Simulation summary

Experimentally, Lu3Ga5O12 (Ia-3d) has an optical gap of 5.53 eV (295 K, absorption onset). Within HSE06 hybrid DFT, lutetium gallium garnet (Lu3Ga5O12) (Ia-3d) is found to have a theoretical band gap Eg of 5.21 eV.

Pt3As2Se9 (P31m) (carriers: electrons) was studied in HSE06 with spin-orbit coupling where it matters, over all directions, where its effective mass of electrons equals 1.07 m_0.

Rb2NaAl2(PO4)3 (P21/c) was studied in r2SCAN meta-GGA, where its hole effective mass along [100] equals 2.3 m_0.

Within r2SCAN meta-GGA, ZrYAs (I4/mmm) is found to have a lightness (L*) of 73, an a* (CIELAB colour) of 2, a color parameter b* of 3 and a CIELAB chroma of 3.